First-principles data

r2SCAN+rVV10 run on Ga3TaSi2N4 [P-6m2, #187] finished: calculated band-gap energy = 0.00 eV
r2SCAN, static, by perturbation theory run on RbCdAs3O6 [P3, #143] finished: static Kurtz–Perry coefficient dKP = 10.34 pm/V, zero-frequency NLO coefficient d for co-polarized fields, maximized over direction = 14.90 pm/V
PET-OMAD-S (machine-learned potential) run on ZnTe [F-43m], at 1.5 GPa finished: longitudinal sound velocity vl (polycrystalline) = 3.823 km/s, transverse acoustic velocity vT in polycrystalline form = 1.988 km/s, elastic Debye temperature θD = 220.2 K; vs observed: ZnTe (F-43m): Debye temperature = 225 K (from low-temperature elastic constants, on a single crystal); ZnTe (F-43m) at ambient pressure: longitudinal speed of sound = 3.8 km/s (298 K)
r2SCAN run on ZrCuSiAs-type CaFeAsH finished: maximum on-site magnetic moment = 2.84 μB, magnetic polarization J = 0.00 T, lowest energy among non-FM spin configurations, referenced to FM = -265 meV per magnetic atom
r2SCAN run on Co-Pd compound CoPd3 [I4/mmm, #139] finished: density = 10.97 g/cc, cohesive energy of the solid = 4.23 eV per atom
r2SCAN run on NaHfI5 (sodium hafnium iodide) [Cmmm, #65] finished: density = 3.82 g/cc, energy relative to the most stable decomposition products = 174 meV atom⁻¹, cohesive energy of the solid = 2.97 eV per atom
SevenNet-0 (machine-learned potential) run on WHfC2 (tungsten hafnium carbide) [P-6m2, #187] finished: E_form = -0.26 eV per atom
PBEsol run on CaMg2As2 (calcium magnesium arsenide) [P-3m1, #164], using the CaMg2Sb2 cell parameters finished: avg. NN distance rNN = 2.903 angstrom, average nearest-neighbor distance at the 7-coordinate As site = 3.015 angstrom
PBE run on lithium metatitanate [C2/m, #12], metal: Li, start: crystal finished: reduction potential vs. Li = 0.54 V, first-step Li uptake capacity = 122 mAh/g, oxidative decomposition voltage relative to lithium metal = 3.33 V, Li capacity of the first oxidation step = 293 mAh/g, width of the electrochemical stability window vs. Li = 2.79 V
PBEsol+DMFT at 600 K, paramagnetic run on Sr3MnN3 (strontium manganese nitride) [P6_3/m, #176], double counting: following, kelvin: 600 finished: charge gap of the paramagnetic DMFT solution = 0.0 eV, mass renormalisation factor within DMFT = 3.2, coefficient of the T-linear electronic heat capacity per formula unit in DMFT = 47.6 mJ/(mol K²), long-lived local magnetic moment (DMFT) = 1.8 μB, instantaneous local moment from dynamical mean-field theory = 2.32 μB
PBEsol run on Ti2InB2 [P-6m2] finished: room-temperature resistivity = 14.1 uOhm cm
r2SCAN run on beta-copper(I) azide finished: electronic contribution to the dielectric constant = 5.79, min. optical phonon freq. (Γ point) = 45 cm⁻¹, highest Γ-point phonon frequency including LO–TO splitting = 2255 cm⁻¹
GW (G₀W₀@PBEsol) run on boron nitride [F-43m, #216], external pressure of 4 GPa finished: calculated band-gap energy = 6.07 eV; vs observed: BN (cubic, F-43m) at ambient pressure: band gap = 6.4 eV
r2SCAN run on HfZrW2N4 (hafnium zirconium tungsten nitride) [I-4m2, #119] finished: density = 13.18 g/cc, avg. NN distance rNN = 2.189 angstrom, unit cell dimension a = 4.451 angstrom, c-axis length = 8.817 angstrom, average nearest-neighbor distance at the 6-coordinate W site = 2.210 angstrom
r2SCAN run on hafnium disulfide [R-3m, #166] finished: electron Fröhlich coupling constant α = 2.07, electron Fröhlich polaron binding energy E_pol = 74.1 meV, hole Fröhlich coupling constant α = 1.75, large-polaron binding energy Ep (holes) = 61.0 meV, average LO phonon energy = 35 meV, high-frequency relative permittivity used in polaron modelling = 6.15
PBEsol run on K4ZnAs2 (potassium zinc arsenide) [R-3m, #166], external pressure of 1.5 GPa finished: electron effective mass = 0.24 m0